First-principles data

r²SCAN+U gives rhombohedral Ba2La2CoTe2O12 (R-3) (remark: without LO-TO splitting) a highest zone-center phonon frequency of 715 cm⁻¹.
r²SCAN predicts that a-Se0.4S0.26Ge0.23Si0.11 (remark: a learned potential made the glass) has a static dielectric constant of 7.094.
r²SCAN gives orthorhombic Ca2AuN (Cmcm) a permittivity at 633 nm (ε1) of 6.5 and a permittivity at 633 nm (ε2) of 19.
r²SCAN predicts that monoclinic CuScS2 (C2/m) has a bulk modulus of 77 GPa.
PET-OMat-S (machine-learned potential) predicts that cubic AuCu4Sn (F-43m) has a volume of 14.6 Å³ per atom.
HSE06 predicts that orthorhombic CdSbP (I212121) (in the unit cell of CdAsP) has a computed band gap of 0.73 eV.
r²SCAN+rVV10 predicts that triclinic C8H18BrNO2SZn (P-1) has an energy above hull of 166 meV/atom, a cohesive energy of 4.07 eV/atom and a density of 1.68 g/cm³.
r²SCAN predicts that V6InSn (Pm-3) has a volume of 16.0 Å³ per atom.
r²SCAN+rVV10 gives cubic Rb2NaCeAt6 (Fm-3m) a computed least direct gap of 1.11 eV.
r²SCAN gives monoclinic Cu4TiGeSe6 (Cm) (remark: doubtful: the gap is so narrow that the bands may be crossed or inverted) a computed band gap of 0.07 eV.
Experiment gives Cu4O3 (I41/amd) a volume of 12.09 Å³/atom (diffraction). r²SCAN predicts that tetragonal Cu4O3 (I41/amd) has a volume of 11.8 Å³ per atom.
MACE-MPA-0 (machine-learned potential) predicts that Pb2Sc2O5 (C2/m) (remark: without LO-TO splitting) has a highest zone-center phonon frequency of 613 cm⁻¹.
r²SCAN predicts that Ca3YHf2As6 (C2/m) has a resistivity times mean free path along worst axis of 65.1 ×10⁻¹⁶ Ω m².
r²SCAN predicts that cubic Fr2ScInI6 (Fm-3m) (in the unit cell of Fr2YInI6) has a mean electronic relative permittivity of 4.063, a long-wavelength refractive index (mean over directions) of 2.016 and a birefringence (extraordinary less ordinary index) of 0.000.
LDA+U predicts that monoclinic TiGeO4 (Cm) (remark: doubtful) has a mean electron effective mass of 2.40 electron masses.
r²SCAN gives tetragonal La2CuAg3Sn4 (P-4m2) a width of hyperbolic range of 0.00 eV and a mean interband ε2 from 800 to 2500 nm of 25.
r²SCAN gives tetragonal LaCmO2Cl2 (P4mm) a quadrupole coupling size (O) of 0.660 MHz and a highest NQR line (O) of 0.176 MHz.
r²SCAN predicts that orthorhombic FrLiCm2O4 (Cmcm) has a largest spin moment within a sphere of 6.33 μB and a best other order less best altermagnet of -19 meV per magnetic atom.
r²SCAN predicts that orthorhombic La2CoCuGe4 (Amm2) has a formation energy of -0.67 eV per atom.
r²SCAN predicts that hexagonal Y2NiSi3 (P6/mmm) has a net magnetic moment of 0.00 μB per atom.
r²SCAN predicts that hexagonal Ba2In6Ga3 (P-62m) has a quadrupole coupling size (Ga) of 3.97 MHz and a highest NQR line (Ga) of 2.17 MHz.
r²SCAN predicts that monoclinic CaTl2Br4 (C2/m) has a bulk modulus of 13 GPa.
r²SCAN with HSE06 band edges gives a native Si interstitial in tetragonal Zn2SiO4 (I-42d) (defect formation energy minimized over growth conditions) (remark: further charges may be stable) a formation energy with Fermi level at valence band top (charge +2) of -0.79 eV, a formation energy with Fermi level at valence band top (charge +1) of 3.47 eV and a formation energy with Fermi level at valence band top (charge 0) of 7.25 eV.
HSE06 predicts that substitutional N on the O site in monoclinic PdSeO4 (C2/c) (Wyck. 8f, x/a = 0.02, y/b = 0.23, z/c = 0.08) has a transition level above valence band (+1/0) of 0.80 eV, a transition level below conduction band (+1/0) of 2.50 eV, a transition level above valence band (0/-1) of 2.65 eV and a transition level below conduction band (0/-1) of 0.66 eV.